Computed values

r2SCAN+rVV10 gives non-crystalline Si₀.₇₅Ca₀.₂₅O₁.₀₂₆N₀.₄₈₃ (remark: a learned potential made the glass) a density ρ of 2.752 g/cm^3, a modulus of elasticity of 99.376 GPa, an average coordination number of the cations of 4.492, an average bond length of 1.933 Å and a formation energy E_f of -2.428 eV/atom.
r2SCAN+rVV10 gives Cs₂CaInSb₂ (Ibam, orthorhombic) an ωp of 1.85 eV, a vF,rms of 4.82 ×10⁵ m/s, a figure of merit ρ0λ of 70.1 ×10⁻¹⁶ Ω m², a plasma frequency along the direction where it is lowest of 0.42 eV, a Drude plasma energy (maximum over directions) of 2.68 eV and a product of bulk resistivity and mean free path (ρ0λ) along the optimal axis of 34.6 ×10⁻¹⁶ Ω m².
MACE-MPA-0 (machine-learned potential) predicts that Nb₂Ni₇ (C2/m, monoclinic) has a bulk modulus B of 228 GPa.
r²SCAN predicts that a neutral vacant palladium site (Va(Pd)) in Y₂Pd₂Al (P4/mbm, tetragonal) (30-atom host supercell) has a DOS near EF (about ±0.4 eV) of 0.604 states/eV per atom.
r²SCAN gives Pd2Pt3Zn (Fddd) an average volume per atom of 14.8 Å³ per atom.
HSE06 predicts that HfCuGe (P-6m2, hexagonal) (keeping the HfCuSn lattice) has a DOS near EF (about ±0.2 eV) of 0.356 states/eV per atom.
r²SCAN predicts that AgAu (Pmmn) has a CIE L* of 91, an a* of 0.00, a CIELAB b* of 26 and a metric chroma C*ab of 26.
r2SCAN+rVV10 gives RbKRuCl6 (P312) a CBM effective mass of 24.00 m_e.
r2SCAN+rVV10 gives amorphous Si83Zn17 oxide (remark: a learned potential made the glass; the cells have voids; this method failed its lab check; its conductivities tend to be low) an Allen-Feldman thermal conductivity at 100 K of 0.422 W/m·K, an Allen-Feldman thermal conductivity at 150 K of 0.574 W/m·K, an Allen-Feldman thermal conductivity at 200 K of 0.680 W/m·K, an Allen-Feldman thermal conductivity at 250 K of 0.757 W/m·K, an Allen-Feldman thermal conductivity at 400 K of 0.895 W/m·K and an Allen-Feldman thermal conductivity at 500 K of 0.947 W/m·K.
r²SCAN predicts that Sc₃Fe₂Sn₄ (C2/m, monoclinic) has a resistivity–mean free path product along the worst axis of 64.2 ×10⁻¹⁶ Ω m².
r²SCAN gives Ca₃Ga₈ (Immm, orthorhombic) an interband ε2 at 0.5 eV of 32, an interband ε2 at 0.75 eV of 34, an interband ε2 at 1 eV of 20, an interband ε2 at 1.25 eV of 14, an interband ε2 at 1.5 eV of 17 and an interband ε2 at 2 eV of 28.
r2SCAN+rVV10 gives the fcc Ni (111)/hexagonal TlInS₂ (0001) interface a shortest interatomic distance across the interface of 2.59 Å and an interface dipole barrier of 1.13 eV.
r²SCAN predicts that MgHg₃In₂ (P-6m2, hexagonal) has a density ρ of 9.75 g/cm^3, an energy relative to competing phases of 52 meV atom⁻¹, a crystal binding energy relative to isolated atoms of 1.36 eV/atom and a Fermi-level density of states of 0.36 per eV per atom.
r2SCAN+rVV10 predicts that Sr₈BiSb₅ (I-4, tetragonal) has a calculated energy gap of 0.00 eV.
HSE12s predicts that a (101) film of Ti3RuZn2 (about 9 Å thick ({310} on the underlying cubic axes)) has a DOS near EF (about ±0.2 eV) of 0.524 states/eV per atom.
r²SCAN gives LiBC (P6₃/mmc, hexagonal) an ω_max of 1277 cm^-1, a highest LO phonon frequency at Γ of 1277 cm^-1, a phonon band center of 637 cm^-1, a θD (from mean phonon frequency) of 1221 K, a max. phononic bandgap width of 0 cm^-1 and a phonon zero-point energy EZP of 118.4 meV atom⁻¹.
r²SCAN gives Au₈Sn₂Si (C2/m, monoclinic) a real part of the dielectric function at 633 nm of -19 and an imaginary part of the dielectric function at 633 nm of 18.
HSE06 predicts that Zr2AgCu (P4/mmm) has a lowest Γ-point phonon frequency excluding acoustic modes (imaginary reported as negative) of 97.48 cm^-1.
r²SCAN predicts that LaMoBO₆ (P2₁, monoclinic) has a net magnetization of 0.00 μB per atom.
vdW-DF3-opt2 predicts that Ga₄PAsSb₂ (Pmm2, orthorhombic) (+1.5% strain along [010], no Poisson relaxation) has a lowest Γ-point phonon frequency excluding acoustic modes (imaginary reported as negative) of 55.93 cm^-1.
r²SCAN predicts that Y3CAs (Cmcm) has a largest sphere-integrated spin magnetisation of 0.11 Bohr magnetons.
r²SCAN gives Cs2RbLaF6 (P21/c) a K/μ of 3.10, a longitudinal wave speed cL of 3.11 km/s, a shear-wave speed cs of 1.48 km/s, a Debye-averaged speed of sound of 1.66 km/s, a θD of 172 K and a minimal lattice thermal conductivity (k_min) of 0.41 W/m·K.
r2SCAN+rVV10 gives CH₅BN₂S (Pnma, orthorhombic) a DOS effective mass md* of the conduction band of 0.80 m_e, a conduction band effective density of states Nc at 300 K of 1.8e+19 cm^-3, an energy of the next conduction band above the lowest one of 0.40 eV, a hole eff. mass of 3.3 m_e, a hole density-of-states effective mass of 5.2 m_e and an effective density of states in the valence band at 300 K of 3e+20 cm^-3.
PBEsol+SOC predicts that a (101)-oriented film of MgSc₄Ag (film thickness ~13 Å) has a DOS near EF (about ±0.2 eV) of 1.755 states/eV per atom.
rSCAN predicts that Ti₃InSi₂ (P4/mmm, tetragonal) (keeping the Ti₃InAl₂ lattice) has a DOS near EF (about ±0.2 eV) of 0.626 states/eV per atom.
r²SCAN gives CaB₂O₄(II) an average volume per atom of 10.3 Å³ per atom. Measurements on CaB2O4 (Pccn) find a volume of 10.35 Å³/atom (diffraction).
r²SCAN predicts that Ti8O13 (P-1) (remark: the magnetic order is undecided) has a maximum atomic magnetic moment μ_max of 0.44 Bohr magnetons, a μ_0M_s of 0.00 T, an unsigned degree of spin polarisation at EF of 85 % and an energy gain of the FM state over the most stable alternative spin configuration of -3 meV per magnetic atom.
r²SCAN predicts that KCuFCl₂ (I4/mcm, tetragonal) has an a-axis length of 7.147 Å and a unit-cell parameter c of 7.763 Å.
r2SCAN + SOC predicts that electrons in Cu4TiSe4 (I-42m) (remark: The undoped crystal's own electrons and holes change the coefficient by 10 μV/K or more up to 10¹⁸ per cm³ at 900 K, and the second set's often at heavier doping and lower temperature too. Those values hang on the gap, and on giving electrons and holes the same relaxation time. r2SCAN usually makes a gap too narrow. HSE06 gives these bands a gap of 2.05 eV) has a S at carrier concentration 1e+18 cm⁻³ and T = 300 K of -616 uV/K, a S at carrier concentration 1e+19 cm⁻³ and T = 300 K of -419 uV/K, a S at carrier concentration 1e+20 cm⁻³ and T = 300 K of -228 uV/K and a S at carrier concentration 1e+21 cm⁻³ and T = 300 K of -77 uV/K.
HSE06 gives ZrSe₂ (I4₁/amd, tetragonal) an average volume per atom of 26.9 Å³ per atom.
r²SCAN gives VNi₂Pt₂ (C2/m, monoclinic) a real part of the dielectric function at 633 nm of -9.3 and an imaginary part of the dielectric function at 633 nm of 40.
r2SCAN+U gives CuHg₂NiF₈ (P-1, triclinic) a mean atoms-in-molecules (AIM) charge on Cu of 1.42 e, a mean atoms-in-molecules (AIM) charge on Hg of 1.37 e, a mean atoms-in-molecules (AIM) charge on Ni of 1.51 e and a mean atoms-in-molecules (AIM) charge on F of -0.71 e.